Computed values

Calculations on AgPtTeO6 (C2/c) (600 K) with r2SCAN yield a median speed of heat-carrying phonons along the lowest-κ direction of 1.2 km s⁻¹ and a median relaxation time of heat-carrying phonons along the lowest-κ direction of 8.5 ps.

With HSE06, we obtain for ordered Ba0.4Sr0.4Ca0.2TiO3 (Amm2) a net magnetization of 0.0 μB/atom.

With r²SCAN+rVV10, we obtain for Nb4SiTe4 (Pbam) (remark: may be too low, without LO-TO splitting) an ω_max of 530 cm^-1.

Calculations on CaAgIn (P-62m) with r2SCAN yield an In quadrupolar coupling magnitude of 93.6 MHz and a highest pure quadrupole resonance frequency of indium of 15.6 MHz.

Calculations on Ti3PbO (Cmcm) with PBEsol+DMFT yield a maximum long-time d-shell magnetic moment in the paramagnetic phase of 0.225 Bohr magnetons, a max. instantaneous d moment of 1.648 Bohr magnetons and a m*/m_band of 1.309.

With r2SCAN, we obtain for LiSr2Al(CN2)4 (C2/c) a conduction-band Fröhlich electron–phonon coupling constant of 4.61, a polaronic binding energy of a conduction electron of 183 meV, a polaronic electron mass of 3.4 m0, a Fröhlich electron-phonon coupling parameter for holes of 7.50 and a mean energy of the longitudinal polar phonons of 36 meV.

Calculations on Mn3RuAl4 (Pmma) with r2SCAN yield a modulus of rigidity of 78 GPa and a tensile modulus of 187 GPa.

Calculations on PtPaSe (P4/nmm) with r²SCAN+rVV10 yield a modulus of rigidity of 46 GPa and a tensile modulus of 122 GPa.

With r²SCAN+rVV10, we obtain for ordered TlIn0.5Ga0.5Br2 (P2/m) an average Bader charge of Tl of 0.66 e, an average Bader charge of In of 0.72 e, an average Bader charge of Ga of 0.68 e and an average Bader charge of Br of -0.68 e.

Experimentally, GdNbO4 (C2/c) has an optical gap of 4.93 eV (from a fit that allows for excitons, at an unstated temperature, by diffuse reflectance, on a powder). With PBE0, we obtain for GdNbO4 (C2/c) (+2% uniaxial strain along [010], other dimensions held) (remark: doubtful: the k-points may have missed a band edge, or a crossing of bands) a calculated energy band gap of 5.9 eV.

With r²SCAN on a learned potential's paths, we obtain for Pb_i migration in lead selenite (P2_1/m) (ion charge: 2, path: the easiest) a diffusion barrier of 0.79 eV.

Experiment gives Cu2ZnGeS4 (Pmn21) a density of 4.35 g/cm³ (orthorhombic wurtz-stannite, calculated from X-ray cell). With r2SCAN, we obtain for wurtzite-stannite copper zinc germanium sulfide a modulus of rigidity of 37.2 GPa, a tensile modulus of 97.0 GPa, a transverse contraction ratio of 0.30, a calculated density of 4.41 g/cm3, an inverse volume compressibility of 82.1 GPa and an A_U of 0.26.

Calculations on K2VO(SeO4)2 (Cc) with r2SCAN yield a calculated density of 3.64 g/cm3, a ΔE vs. competing phases of 29 meV/atom and a cohesive energy E_c of 4.18 eV atom⁻¹.

Calculations on Ba2LaMnSe5 (Cmc2_1) (300 K) with r²SCAN+rVV10 yield a median phonon group velocity (heat-carrying modes, κ_max direction) of 1.5 km s⁻¹ and a median lifetime of heat-carrying phonons along the direction of highest thermal conductivity of 8.0 ps.

Calculations on Sc6S2Se2Te5 (C2/m) with HISS yield a calculated smallest direct gap of 1.673 eV.

Calculations on CsInCl3 (I4/m) with revPBE+D3 yield a cell volume per atom of 33 Å³ per atom.